DFT-r2SCAN run on La2Ga3Al in Fmmm finished: field gradient Vzz (Al) = 0.29 ×10²¹ V/m², field gradient's asymmetry (Al) = 0.37, quadrupole coupling size (Al) = 1.02 MHz, highest NQR line (Al) = 0.297 MHz
r2SCAN+rVV10 run on C28H34N4O2 in P-1 finished: formation energy = -0.13 eV/atom
r2SCAN+U run on LiGaCrO4 in C2/c finished: energy above hull = 96 meV/atom, density = 4.59 g/cm³
DFT-r2SCAN run on HfTi5N6 in C2/m finished: interband ε2 (3 eV) = 1.7, interband ε2 (5 eV) = 6.2
r2SCAN+U run on K4NpPu3O8 in R-3m finished: energy above hull = 13 meV/atom, density = 7.42 g/cm³
r2SCAN+rVV10 run on Sb4PTe7 in P-3m1 finished: formation energy = -0.02 eV/atom
DFT-r2SCAN run on Mn8Sn2B3 in Pmmn, Sn-119 Mossbauer data finished: isomer shift against CaSnO3 or SnO2 (Sn) = 1.70 mm/s, quadrupole splitting (Sn) = -1.27 mm/s, field gradient Vzz (Sn) = 15.0 ×10²¹ V/m², field gradient's asymmetry (Sn) = 0.37
r2SCAN+rVV10 run on C10H12N6O2 in P21/c finished: distance to the next valence band = 0.00 eV
DFT-r2SCAN run on Rb2TlAlF6 in Fm-3m finished: volume = 17.5 Å³/atom
DFT-r2SCAN run on Y2MnZnC in P4/mmm finished: elastic constant (C11) = 205 GPa, elastic constant (C12) = 23.6 GPa, elastic constant (C13) = 34.9 GPa, elastic constant (C33) = 193 GPa, elastic constant (C44) = 58.3 GPa, elastic constant (C66) = 40.9 GPa
HSE06 with spin–orbit coupling run on tin(II) sulfide (SnS) in Cmc2_1, CB electrons finished: Seebeck coefficient at 600 K (doping 1e+18 per cm³) = -504 μV/K, Seebeck coefficient at 600 K (doping 1e+19 per cm³) = -312 μV/K, Seebeck coefficient at 600 K (doping 1e+20 per cm³) = -162 μV/K, Seebeck coefficient at 600 K (doping 1e+21 per cm³) = -79 μV/K
DFT-r2SCAN run on BaMg4Zn in Pmma (remark: metallic, and in good metals electrons carry most of the heat) finished: bulk over shear modulus = 1.87, longitudinal sound speed = 4.03 km/s, transverse sound speed = 2.25 km/s, mean sound speed = 2.51 km/s, Debye temperature = 248 K, minimum lattice thermal conductivity = 0.52 W/(m K)
DFT-r2SCAN run on kesterite CZTSe, Sn-119 Mossbauer data finished: isomer shift against CaSnO3 or SnO2 (Sn) = 1.92 mm/s, quadrupole splitting (Sn) = 0.04 mm/s, field gradient Vzz (Sn) = -0.52 ×10²¹ V/m², field gradient's asymmetry (Sn) = 0.00
DFT-r2SCAN run on Sc6Al2N in Fm-3m finished: density of states within about 0.4 eV of the Fermi level = 0.857 states/eV per atom, shear modulus (Hill average) = 56.16 GPa, Young's modulus (Hill average) = 137.4 GPa, elastic constant C11 = 133.6 GPa, elastic constant C12 = 57.57 GPa, elastic constant C44 = 72.97 GPa
r2SCAN shifted to the HSE06 gap run on RbNaSiF6 in P312 finished: refractive index at long wavelengths = 1.32, electronic permittivity = 1.74, refractive index at 589 nm = 1.32, birefringence at long wavelengths = 0.001, birefringence at 589 nm = 0.000, Abbe number = 130
r2SCAN+rVV10 run on P6/mmm YCu5(0001) on P-3m1 Mg3Sb2(10-11) finished: shortest distance across = 2.58 Å, interface dipole = 1.35 eV
DFT-r2SCAN run on Fe3Al8 in C2/c finished: states at the Fermi level = 0.25 per eV per atom
DFT-r2SCAN run on (10-10) Sc3Mn3Al7Si5 surface in P6_3/mmc, terminated by 4 Al over Si finished: work function = 4.38 eV
r2SCAN+rVV10 run on Mo2Se5 in P1 finished: volume = 22.1 Å³/atom
r2SCAN+rVV10 run on melt-quenched amorphous Hf0.8Y0.11Mg0.09O1.855 (remark: a learned potential made the glass; this method failed its lab check; its conductivities tend to be low) finished: Allen-Feldman thermal conductivity at 300 K = 0.828 W/(m K), thermal diffusivity at 300 K = 0.331 mm²/s
r2SCAN with spin–orbit coupling run on Ga4As3N in P-43m, holes (remark: The undoped crystal's own electrons and holes change the coefficient by 10 μV/K or more up to 10²¹ per cm³ at 300 K, up to 10²¹ at 600 K and up to 10²¹ at 900 K, and the second set's often at heavier doping and lower temperature too. Those values hang on the overlap, and on giving electrons and holes the same relaxation time. r2SCAN can close a real gap. HSE06 gives these bands no gap) finished: Seebeck coefficient at 900 K (doping 1e+18 per cm³) = 30 μV/K, Seebeck coefficient at 900 K (doping 1e+19 per cm³) = 33 μV/K, Seebeck coefficient at 900 K (doping 1e+20 per cm³) = 58 μV/K, Seebeck coefficient at 900 K (doping 1e+21 per cm³) = 130 μV/K
DFT-r2SCAN run on Ca2Mg3Au4 in P2_1/c finished: volume = 21.5 Å³/atom
r2SCAN+rVV10 run on C16H16O5 in C2 finished: nearest neighbours (H–O) = 0.98 Å, nearest neighbours (C–H) = 1.08 Å, nearest neighbours (C–O) = 1.21 Å, nearest neighbours (C–C) = 1.33 Å
r2SCAN+rVV10 run on thallium antimony telluride (TlSbTe2) in R-3m, temperature: 300 K finished: lattice thermal conductivity within one 100 nm grain (a) = 1.1 W/(m K), lattice thermal conductivity within one 100 nm grain (b) = 1.1 W/(m K), lattice thermal conductivity within one 100 nm grain (c) = 0.76 W/(m K)
r2SCAN+D3 run on MgCu2-type cerium dialuminide finished: formation energy = -0.50 eV/atom [experimental value: formation enthalpy -150 kJ/mol, or -0.5182 eV/atom (powder, 300 K, direct isoperibol calorimetry)]
DFT-r2SCAN run on LaRu2Ga2 in I4/mmm finished: electrons per atom (filled shells, Ga 4s) = 1.1, band centre from the Fermi level (filled shells, Ga 4s) = -6.80 eV, electrons per atom (filled shells, Ga 4p) = 1.9, band centre from the Fermi level (filled shells, Ga 4p) = -3.11 eV
DFT-PBEsol run on WMnAs in P4/nmm (remark: not the ground state) finished: lowest optical phonon at the zone centre (negative if imaginary) = 92.92 cm⁻¹
MACE-MPA-0 (machine-learned potential) run on LaYPt2 in Amm2, +1.6% biaxial strain in the (001) plane finished: lowest optical phonon at the zone centre (negative if imaginary) = 60.60 cm⁻¹
DFT-r2SCAN run on chalcopyrite BeSiAs2 in I-42d finished: rms displacement at 298 K (Be, c) = 0.091 Å, rms displacement at 298 K (Be, perpendicular to c) = 0.090 Å, rms displacement at 298 K (Si, c) = 0.076 Å, rms displacement at 298 K (Si, perpendicular to c) = 0.076 Å, rms displacement at 298 K (As, c) = 0.075 Å, rms displacement at 298 K (As, perpendicular to c) = 0.075 Å
DFT-HSE06 run on amorphous Ga2O3, interstitial H (remark: this method missed its lab check; a learned potential made the glass) finished: standard deviation over sites of the vertical level above valence band (charge -1 to 0) = 0.38 eV
DFT-r2SCAN run on BaIn2O4 in P2_1/c finished: electron Frohlich coupling = 1.71, electron polaron binding = 84 meV, electron polaron mass = 0.39 m_e, mean longitudinal polar phonon = 48 meV
r2SCAN+U run on RhMoO4 in I4_1md finished: field gradient Vzz (Rh) = -2.00 ×10²¹ V/m², field gradient's asymmetry (Rh) = 0.34, field gradient Vzz (Mo) = -7.68 ×10²¹ V/m², field gradient's asymmetry (Mo) = 0.13, quadrupole coupling size (Mo) = 4.09 MHz, highest NQR line (Mo) = 1.22 MHz